With DFT-r2SCAN, we obtain for Br incorporated on the O sublattice (next to 2 Ga and 1 Ta) in wolframite-type GaTaO4 (site fraction 1/16) (remark: doubtful: a missing or small moment may come from starting with too little spin, or none) a theoretical largest energy gap near the Fermi level of 3.178 eV and a theoretical E_LUMO − E_HOMO of 0.000 eV. When undoped GaTaO4 (P2/c) is measured, the band gap is 4.61 eV (powder, diffuse reflectance). With DFT-r2SCAN, we obtain for Ga2GeO4F2 (Pnma) an energy above the convex hull of 0.0 meV atom⁻¹, an E_coh per atom of 4.80 eV/atom and a mass density of 5.30 g/cm3. With DFT-r2SCAN, we obtain for In2F3 (C2/m) an energy above the convex hull of 1 meV atom⁻¹, an E_coh per atom of 3.73 eV/atom and a mass density of 5.29 g/cm3. Calculations on an O monovacancy in double perovskite Sr2NdTaO6 (Wyckoff position 4e at (0.18, 0.04, 0.27)) with r²SCAN with HSE06 band edges (remark: further charges may be stable; 4f levels left out) yield a (2+/1+) defect level above the top of the valence band of 3.52 eV, a (2+/1+) defect level below the bottom of the conduction band of 1.75 eV, a (1+/0) defect level above the top of the valence band of 4.41 eV and a (1+/0) defect level below the bottom of the conduction band of 0.86 eV.